Computed values

Within DFT-r2SCAN, CuInCr4Se8 (F-43m) is found to have an average linear CTE at 1000 K of 10.5 ppm/°C and an average linear CTE at 1300 K of 10.5 ppm/°C.

intermetallic Mg6Ir2Pd (No. 164) was studied in DFT-r2SCAN, where its density of states at the Fermi energy including spin-orbit interaction equals 0.23 per eV per atom.

PbSi5C4Ge2 (No. 156) was studied in DFT-PBEsol, where its lowest optical-branch frequency at the BZ center (negative for an imaginary mode) equals 26.92 1/cm.

Within DFT-r2SCAN, intermetallic YTiIrZn (No. 216) (on the lattice of YScIrZn) is found to have a near-Fermi-level density of states (DOS, window half-width ≈ 0.2 eV) of 0.681 states/eV per atom, an avg. Fermi velocity v_F of 2.769 10⁵ m/s, a direction-averaged ω_p of 2.759 eV and an orientation-averaged ρλ product of 20.66 10⁻¹⁶ Ω m².

Within DFT-r2SCAN, Ca3Pt4Si4 (calcium platinum silicide) (No. 71) is found to have a partial DOS of Ca 3d states at E_F per eV and Ca atom of 0.25, a partial DOS of Pt 5d states at E_F per eV and Pt atom of 0.28 and a partial DOS of Si 3p states at E_F per eV and Si atom of 0.40.

RbMg4Sb3 (rubidium magnesium antimonide) (No. 123) was studied in SevenNet-0 (machine-learned potential), where its single-crystal elastic constant C44 equals 6.12 GPa, its polycrystalline Poisson's ratio ν (Hill average) equals 0.288, its polycrystalline longitudinal sound velocity equals 2.896 km/s, its isotropic aggregate V_S equals 1.581 km/s and its θ_D from elastic constants equals 165.2 K.

The point defect Ta_{i} in α-silicon nitride (No. 159) was studied in r2SCAN with HSE06 band edges (remark: further charges may be stable), where its number of unpaired electrons in the +4 charge state equals 1, its number of unpaired electrons in the +3 charge state equals 2, its number of unpaired electrons in the +2 charge state equals 1, its number of unpaired electrons in the +1 charge state equals 0.00, its number of unpaired electrons in the -1 charge state equals 0.00 and its number of unpaired electrons in the -3 charge state equals 0.00.

Within DFT-r2SCAN, intermetallic V2Ni9Zn (No. 123) is found to have a cell volume per atom of 10.9 A^3/atom.

Y2SiC2N6 (No. 12) was studied in DFT-r2SCAN, where its highest phonon frequency at q = 0 for the cell used in the calculation equals 2040 1/cm.

CaCd2P2 (calcium cadmium phosphide) (No. 164) was studied in DFT-HSE06, where its theoretical E_g^dir equals 1.60 eV and its theoretical SOC-corrected band gap equals 1.58 eV. In experiments on it, the band gap is 1.58 eV (powder, photoluminescence).

Within r2SCAN with HSE06 band edges, the point defect Li_{Ca} in barium calcium tungstate (Ba2CaWO6) (No. 87) is found to have an E_ZPL (electron capture, initial charge 0) of 3.42 eV, a structural relaxation energy after a defect of charge 0 captures an electron of 1.43 eV, a mean energy of the phonons coupled to electron capture by a center of charge 0 of 48 meV, a lower bound to the Huang-Rhys S factor for electron capture at a centre in charge state 0 of 29.8, a classical energy barrier to non-radiative electron capture by the defect in charge state 0 of 0.69 eV and a free-to-bound emission peak (radiative electron capture, initial q = 0) of 1.99 eV.

Within DFT-r2SCAN, IrCu2Zn6 (P-3m1) is found to have an electric field gradient (EFG) V_zz at copper nuclei of 0.01 ×10²¹ V/m².

Sc2PtSi (scandium platinum silicide) (No. 11) was studied in DFT-r2SCAN, where its cell volume per atom equals 18.8 A^3/atom.

2H-tin disulfide (No. 164) (-0.8% biaxial strain in the (10-10) plane) was studied in r2SCANh, where its theoretical E_g (direct) equals 2.848 eV. Experimentally, unstrained SnS2 (P-3m1) has a smallest direct gap of 2.88 eV (optical measurement).

dizirconium carbide (Zr2C) (No. 62) was studied in DFT-r2SCAN, where its nearest-neighbour bond length d(Zr–C) equals 2.29 Å.

W3Ir (Pm-3n) was studied in DFT (LDA), where its cell volume per atom equals 15.1 A^3/atom.

Within r2SCAN+rVV10, K2MgUTe4 (potassium magnesium uranium telluride) (No. 10) is found to have a cell volume per atom of 34.2 A^3/atom.

Imm2 Cu2SnTe3(010) on Fd-3m Ca2Ta2O7(110) was studied in r2SCAN+rVV10, where its shortest distance across the interface equals 1.98 Å and its interfacial dipole equals 0.19 eV.

A neutral La vacancy (site 2 of 2) in La3Ag3Zn8 (C2/m) (28-atom cell, from the pure elements) was studied in DFT-r2SCAN, where its formation enthalpy equals 3.20 eV.

Within r2SCAN+U shifted to the HSE06 gap, NbV3O8 (niobium vanadium oxide) (No. 8) is found to have a static refractive index n(0) of 2.32, a high-frequency dielectric constant of 5.38, a refractive index at a wavelength of 589 nm of 2.59, a Δn (long-wavelength limit) of 0.329, a birefringence at 589 nm of 0.646 and a photon energy at which the direct absorption coefficient reaches 1 μm⁻¹ of 2.28 eV.

Within r2SCAN+U+rVV10, RbSrCo2Br8 (rubidium strontium cobalt bromide) (No. 2) is found to have a formation energy of -1.19 eV atom⁻¹.

hexagonal Hf(0001) deposited on rhombohedral Ga2O3(0001) was studied in r2SCAN+rVV10 (remark: this method failed a lab check: work of separation), where its ideal work of separation equals 3.20 J m⁻².

A (101)-oriented surface of orthorhombic Ni4Nb2O9 (No. 60) (terminated by O (out of 5 O) over O, Ni, 4 O (out of 5 O), Nb, Ni, Ni2Nb, 6 O, Ni2Nb, Ni, Nb and 5 O) was studied in r2SCAN+U, where its theoretical band gap at the surface equals 2.09 eV.

intermetallic W2Ta (No. 65) was studied in DFT-r2SCAN, where its theoretical E_g equals 0.00 eV.

intermetallic Nb2IrPd (No. 123) was studied in DFT-r2SCAN, where its electric field gradient (EFG) V_zz at niobium nuclei equals 2.14 ×10²¹ V/m², its absolute value of eQV_zz/h at the niobium nucleus equals 16.6 MHz, its max. NQR freq. (Nb) equals 2.75 MHz, its electric field gradient (EFG) V_zz at palladium nuclei equals -0.72 ×10²¹ V/m² and its EFG asymmetry parameter η at the Pd site equals 0.00.

Within DFT-HSE06, CaMg2As2 (calcium magnesium arsenide) (No. 164) is found to have a net spin moment of 0.00 μB/atom.

Within DFT-HSE06, Ra2AmTaO6 (radium americium tantalum oxide) (No. 87) is found to have a theoretical E_g of 2.93 eV.

orthorhombic AlTaO4(010) deposited on rhombohedral Sb2Te3(0001) was studied in r2SCAN+rVV10, where its ideal work of separation equals 0.329 J m⁻², its shortest distance across the interface equals 3.00 Å and its interfacial dipole equals 0.291 eV.

intermetallic Hf6InGa (No. 123) was studied in DFT-r2SCAN, where its partial DOS of Hf 5d states at E_F per eV and Hf atom equals 0.76, its partial DOS of In 5s states at E_F per eV and In atom equals 0.019, its partial DOS of In 5p states at E_F per eV and In atom equals 0.27, its partial DOS of Ga 4s states at E_F per eV and Ga atom equals 0.022 and its partial DOS of Ga 4p states at E_F per eV and Ga atom equals 0.24.

A (010)-oriented surface of GeI3 (No. 62) was studied in r2SCAN+rVV10, where its surface energy equals 0.11 J m⁻².

SnV4Se8 (tin vanadium selenide) (No. 216) was studied in DFT-r2SCAN, where its centre of gravity of the occupied Se 4p states with respect to the Fermi energy equals -3.34 eV.

The F_{O}-Ti_{Zr} associate in monoclinic zirconia (No. 14) was studied in PBE0, where its (0/+1) thermodynamic transition level above the valence band edge equals 3.77 eV and its (-1/0) thermodynamic transition level above the valence band edge equals 5.20 eV.